DFT results

When MnZrSnO6 (P42nm) is calculated with r2SCAN + spin-orbit coupling, the magneto-crystalline anisotropy energy density K_MCA is -0.11 MJ/m³ and the magneto-crystalline anisotropy energy E_MCA is -0.073 meV per magnetic atom. When Cs2HgMnBr6 (Fm-3m) is calculated with r2SCAN+U+rVV10, the magnitude of m_s(Mn) with SOC is 4.50 Bohr magnetons. We ran HSE on tetragonal Ga2AlN3 (I-4m2) and found that its theoretical minimum direct band gap is 3.758 eV. When Ga2AlN3 (alloy, P63mc) is measured, the band gap is 4.09 eV (film, photoluminescence peak). When triclinic C20H22Br2I2N8O4S2 (P-1) is calculated with r2SCAN+rVV10 shifted to the HSE06 gap, the long-wavelength refractive index is 1.90, the high-frequency dielectric constant ε_∞ is 3.63, the RI at 589 nm is 2.00, the optical birefringence (λ → ∞) is 0.428, the birefringence at a wavelength of 589 nm is 0.575 and the reciprocal dispersive power is 11. When interstitial oxygen (O_i) in orthorhombic Y2W3O12 is calculated with r2SCAN with HSE06 band edges, the photoluminescence linewidth at room temperature for recombination of a valence-band hole with the defect in charge state -1 is 0.89 eV. When a neutral titanium vacancy defect (VTi) in triclinic TiSn4O10 (P-1) (μ_Ti at the Ti-rich limit) is calculated with r²SCAN, the change in net magnetic moment is 0.0 Bohr magnetons. When rhombohedral PuTa6Cl18 (R-3) is calculated with r2SCAN+U, the ΔE_hull is 0.0 meV/atom and the D_calc is 4.91 g/cm3. When hexagonal TaRhGa (P-6m2) is calculated with r²SCAN, the mean imaginary part of the interband dielectric function from 800 to 2500 nm is 9.8.